DFT results

Cd2SPo (I-42d)
functional: HSE06
lattice constant a: 6.330 Å
lattice constant c: 12.50 Å
density: 6.179 g/cm³
mean distance to the nearest neighbour: 2.656 Å
mean distance from S to its 4 nearest neighbours: 2.572 Å

Cd6S5Se (P31m)
functional: r²SCAN
lattice constant a: 7.262 Å
lattice constant c: 6.817 Å
density: 4.874 g/cm³
mean distance to the nearest neighbour: 2.553 Å

TiMo2TaS8 (P-6m2), +1.6% uniaxial strain along [1-100]
functional: r²SCAN+D3(BJ)
lattice constant a: 3.281 Å
lattice constant c: 24.35 Å
density: 5.004 g/cm³
mean distance to the nearest neighbour: 2.424 Å
shortest distance from S to its first shell of neighbours: 2.412 Å
longest distance from S to its first shell of neighbours: 2.462 Å

A15 V3Ir
functional: OFR2
lattice constant a: 4.739 Å
expt.: a = 4.788 Å (experimental value quoted from ICSD 104591)

CeNiC2 (cerium nickel carbide) (Amm2)
functional: vdW-DF-cx
lattice constant a: 3.773 Å
lattice constant b: 4.510 Å
lattice constant c: 5.956 Å
expt.: a = 3.875, b = 4.548, c = 6.16 Å (orthorhombic CeNiC2-type, 300 K, Amm2 setting, powder XRD, on the paper's own axes)

CuTi2Sb3 (copper titanium antimonide) (P-4m2)
functional: r²SCAN
lattice constant a: 3.792 Å
lattice constant c: 8.257 Å
density: 7.335 g/cm³
mean distance to the nearest neighbour: 2.782 Å
shortest distance from Sb to its first shell of neighbours: 2.682 Å
longest distance from Sb to its first shell of neighbours: 2.994 Å
expt.: a = 3.924, c = 8.645 Å (diffraction)

intermetallic ZrCuAl2 (P4/mmm)
functional: r²SCAN
lattice constant a: 4.046 Å
lattice constant c: 3.962 Å
density: 5.345 g/cm³
mean distance to the nearest neighbour: 2.831 Å

Si2SnGe (Cc), uniaxial [001] strain of -1%
functional: HSE06
lattice constant a: 8.168 Å
lattice constant b: 8.195 Å
lattice constant c: 6.956 Å
density: 4.318 g/cm³
mean distance to the nearest neighbour: 2.426 Å
shortest distance from Ge to its first shell of neighbours: 2.410 Å